Within r²SCAN-L, Pd3TeSSe4 (P3m1) is found to have a density of states within about 0.2 eV of the Fermi energy of 0.434 states/eV per atom. Within r²SCAN+rVV10, NbZnPt2 (P4/mmm, #123) is found to have a density of states within about 0.2 eV of the Fermi energy of 0.685 states/eV per atom and an avg. Fermi velocity v_F of 3.659 10⁵ m/s. rock-salt cadmium oxide was studied in r²SCAN-L, where its density of states within about 0.2 eV of the Fermi energy equals 0.182 states/eV per atom and its avg. Fermi velocity v_F equals 1.995 10⁵ m/s. Within PBEsol+D3, InGa2AsSb2 (P3m1, #156) (-4.5% biaxial strain in the (10-10) plane, other dimensions held) is found to have a density of states within about 0.2 eV of the Fermi energy of 0.056 states/eV per atom. Zr2MoRh (P4/mmm, #123) was studied in SCAN, where its density of states within about 0.2 eV of the Fermi energy equals 0.855 states/eV per atom and its avg. Fermi velocity v_F equals 3.255 10⁵ m/s. Within DFT-PBEsol, NiAl3 (nickel trialuminide) (Pmmm, #47) (-1.6% biaxial strain in the (010) plane) is found to have a density of states within about 0.2 eV of the Fermi energy of 0.403 states/eV per atom, an avg. Fermi velocity v_F of 7.321 10⁵ m/s, an E_strain of 4.538 meV atom⁻¹ and a direction-averaged in-plane stress σ_ip (positive for tension) of -3.604 GPa. Within hybrid DFT (HSE06), NbAu2Zn3 (P4/mmm, #123) is found to have a density of states within about 0.2 eV of the Fermi energy of 0.329 states/eV per atom. HfPdNiGa (F-43m, #216) (on the lattice of TiPdNiGa) was studied in MS-B86bl, where its density of states within about 0.2 eV of the Fermi energy equals 0.593 states/eV per atom, its avg. Fermi velocity v_F equals 4.055 10⁵ m/s and its largest single-site spin moment (m_max) equals 0.000 μ_B. Within DFT-PBEsol, ZnPd2In (Fm-3m, #225) is found to have a density of states within about 0.2 eV of the Fermi energy of 0.360 states/eV per atom, an avg. Fermi velocity v_F of 9.887 10⁵ m/s, a polarization-averaged intraband plasma energy of 7.909 eV and a (ρλ)_avg over directions of 8.100 10⁻¹⁶ Ω m². Within hybrid DFT (HSE06), a (100) film of Y2GaSi2 (about 8 Å thick (on the ordered crystal's own axes), with La for the outermost Y) is found to have a density of states within about 0.2 eV of the Fermi energy of 0.479 states/eV per atom. Within DFT-PBEsol, RbIn2 (Imma, #74) (on the lattice of CsIn2) is found to have a density of states within about 0.2 eV of the Fermi energy of 0.693 states/eV per atom. Within DFT (r2SCAN), manganese aluminum boride MAB phase is found to have a density of states within about 0.2 eV of the Fermi energy of 0.318 states/eV per atom, a spin polarisation near the Fermi level of 65.31 % and a largest single-site spin moment (m_max) of 0.535 μ_B. Measurements on it find an ordered moment of 0.71 μB (for Mn, 1.6 K, neutron powder diffraction).